First-principles data

With r²SCAN+rVV10, we obtain for NpHf$_{2}$Se$_{6}$ (C2/m, monoclinic) an electron effective mass along an axis tilted 22 degrees from [101] of 1.7 mₑ and an electron effective mass along b of 3.3 mₑ.
Calculations on InAlP$_{2}$ (P$\bar{4}$m2, tetragonal) (biaxially strained by +3% in the (001) plane) with HSE06 hybrid DFT yield a theoretical E$_{g}$^dir of 2.412 eV. When In0.5Al0.5P (zincblende random alloy, F-43m) is measured, the smallest direct gap is 2.6 eV (film, low-temperature optical absorption).